DFT results

At the HSE12+SOC level, orthorhombic Fr3RbCu4 [Pmmm] (on the lattice of Fr3RbAu4) shows a theoretical E_gap of 0.0 eV.

According to r²SCAN+rVV10, corrected for spin-orbit coupling, orthorhombic PbBiO2Cl [Cmcm] has a theoretical E_gap of 2.3 eV. In experiments on it, the optical gap is 2.45 eV (at an unstated temperature, by diffuse reflectance, on a powder).

According to DFT (r2SCAN), Zr2TiRh3 [Immm] (+4.5% uniaxial strain along [001]) has a N(E) within ~0.2 eV of E_F of 0.384 states/eV per atom, a total energy per atom referenced to zero strain of 16.75 meV/atom and a stress along the uniaxial loading direction (positive for tension) of 7.129 GPa.

According to DFT (r2SCAN), YRh2Au [P4/mmm] has a small-sphere absorption in water over the 400–700 nm range of 13 μm²/μm³ and a small-sphere absorption in water over the 700–1350 nm range of 5.7 μm²/μm³.